| crystal | space group | functional | volume [Å³/atom] | lab value |
|---|---|---|---|---|
| NaH | P6<sub>3</sub>/mmc, no. 194 | r2SCAN+D4 | 13.8 | NaH (Fm-3m): volume 14.53 Å³/atom (diffraction) |